Computed values

Compound & Symmetry & Case & lab value & Method & Remark & Result \\
\hline
InLa$_{3}$O$_{6}$ & Cmc2$_{1}$ & oxygen interstitial & - & HSE & - & transition level ε(+2/0) measured from the VBM 0.86 eV; transition level ε(+2/0) measured down from the CBM 3.42 eV; transition level ε(0/−2) measured from the VBM 2.22 eV; transition level ε(0/−2) measured down from the CBM 2.06 eV \\
Ag$_{2}$AlGaO$_{4}$(10$\bar{1}$0) surface & P$\bar{3}$m1 & AgO$_{2}$-terminated, with GaAl beneath & - & r²SCAN & - & calculated energy gap at the surface 1.13 eV \\
BaCdOSe & P6$_{3}$mc & - & - & r²SCAN & - & ΔE$_{f}$ -1.9 eV atom⁻¹ \\
BaGeRu & P4/nmm & - & - & r²SCAN+rVV10 & - & interband contribution to ε$_{2}$ at 3 eV 9.7; interband contribution to ε$_{2}$ at 5 eV 7.4 \\
P4mm PbTiO3(100) on P21/c As2Se3(010) & - & - & - & r²SCAN+rVV10 & - & work of separation 0.51 J m⁻²; shortest film–substrate distance 2.72 Å; interfacial dipole shift 0.40 eV \\
CaCuScSe$_{3}$ & P2$_{1}$/m & - & - & r²SCAN + spin-orbit coupling & The undoped crystal's own electrons and holes change the coefficient by 10 μV/K or more up to 10¹⁸ per cm³ at 600 K and up to 10¹⁹ at 900 K, and the second set's often at heavier doping and lower temperature too. Those values, of which some even have their sign reversed, hang on the gap, and on giving electrons and holes the same relaxation time. r2SCAN usually makes a gap too narrow. HSE06 gives these bands a gap of 1.21 eV & n$_{i}$(300 K) 6.5e+14 per cm³; n$_{i}$(600 K) 4.6e+17 per cm³; n$_{i}$(900 K) 5.1e+18 per cm³ \\
KBeMnSe3 & Cmcm & - & - & r²SCAN & - & average volume per atom 23 Å^3/atom \\
Fe$_{2}$Mo$_{3}$NaO$_{12}$ & P$\bar{1}$ & - & - & r²SCAN+U & Some of its fitted couplings may be false, so none of these values can be relied on & Néel temperature 17 K; magnetic ordering temperature in the mean-field approximation 32 K; Curie–Weiss temperature -12 K; magnon energy bandwidth 4.9 meV; largest spin-wave velocity 1.2 km/s; smallest spin wave velocity 0.44 km/s \\
AlSn$_{3}$Zr$_{5}$ & P6$_{3}$/mcm & - & - & r²SCAN & - & CIE 1976 lightness 76; CIE a* 1; b* (CIELAB color) 5; chroma (C*$_{ab}$) 5 \\
MgO & - & Ti migration by the interstitial mechanism, rock-salt, charge +4 & - & r²SCAN & In r2SCAN another form that isn't compact lies up to 0.3 eV below the one that the barrier counts from; this method missed its lab check & E$_{m}$ (3D) 2.43 eV \\
Ca3SbN & Pm-3m & - & - & r²SCAN & - & wavenumber of the most intense infrared band 322 1/cm; intensity of the strongest infrared line 4253 km/mol; total IR intensity 5041 km/mol; highest polar longitudinal optical phonon frequency 428 1/cm \\
monoclinic MgMn3SeSTe2 & Cm & - & - & r²SCAN & - & calculated bandgap 0.8 eV \\
rhombohedral Cs$_{2}$O(0001)/GaSe(0001) [P$\bar{6}$m2] heterojunction & - & - & - & r²SCAN+rVV10 with HSE06 band edges & - & valence band discontinuity ΔE$_{v}$ (positive if higher in Cs$_{2}$O) 0.917 eV; conduction band discontinuity ΔE$_{c}$ (positive if higher in Cs$_{2}$O) 1.40 eV \\
F$_{5}$KPd & C2/c & - & - & r²SCAN & - & conduction-band effective mass 10° off the bc-plane normal 0.90 m0; electron effective mass in a direction tilted 10 degrees from the c axis 29 m0; electron effective mass along b 34 m0 \\
cubic GaAs(110)/cubic BeTe(110) heterojunction & - & - & - & r²SCAN+rVV10 with HSE06 band edges & this method missed its lab check & conduction band discontinuity ΔE$_{c}$ (positive if higher in GaAs) -0.73 eV \\
LuMoNa$_{2}$O$_{8}$P & Ibca & oxygen interstitial, in the growth limit that most favours this defect & - & r²SCAN with HSE06 band edges & - & formation energy in the +2 charge state with the Fermi level at the valence band maximum 0.17 eV; formation energy in the +1 charge state with the Fermi level at the valence band maximum 0.65 eV; formation energy in the 0 charge state with the Fermi level at the valence band maximum 2.16 eV; formation energy in the -1 charge state with the Fermi level at the valence band maximum 5.45 eV; formation energy in the -2 charge state with the Fermi level at the valence band maximum 8.93 eV \\
CLa$_{2}$Se & P6$_{3}$/mmc & - & - & HSE & - & calculated bandgap 0.5 eV \\
B$_{4}$Fe$_{3}$LaO$_{12}$ & R32 & - & volume 10.09 Å³/atom (diffraction) & r²SCAN+U & - & average volume per atom 10 Å^3/atom \\
FrKS & P4/nmm & - & - & r²SCAN+rVV10 & - & energy above the ground-state hull 13 meV per atom; crystal density 4.52 g/cc; formation energy E$_{f}$ calculated with spin–orbit coupling (SOC) -1.251 eV atom⁻¹ \\
PbBAsO5 & P31 & - & - & r²SCAN & - & single-crystal elastic constant C11 139 GPa; single-crystal elastic constant C12 54.6 GPa; single-crystal elastic constant C13 61.6 GPa; single-crystal elastic constant C33 200 GPa; single-crystal elastic constant C44 37.7 GPa; single-crystal elastic constant C14 -1.1 GPa \\
Ca$_{4}$F$_{4}$STe & C2/m & - & - & r²SCAN & - & effective mass of electrons 0.63 m0 \\
rutile O$_{2}$Sn & - & hydrogen–tantalum defect pair (H$_\text{i}$–Ta$_\text{Sn}$) & - & HSE & - & association energy (energy cost of separating the pair) for Ta$_\text{Sn}^{+1}$ + H$_\text{i}^{+1}$ → (Ta$_\text{Sn}$–H$_\text{i}$)$^{+2}$ -0.32 eV \\
Ag$_{2}$GeSe$_{4}$Sn & Pmn2$_{1}$ & - & - & r²SCAN+rVV10 & - & average volume per atom 26 Å^3/atom \\
CN$_{2}$Sc$_{6}$ & C2/m & - & - & r²SCAN & - & reflectance at 450 nm 25 %; reflectance at 550 nm 33 %; reflectance at 633 nm 44 %; reflectance at 650 nm 45 % \\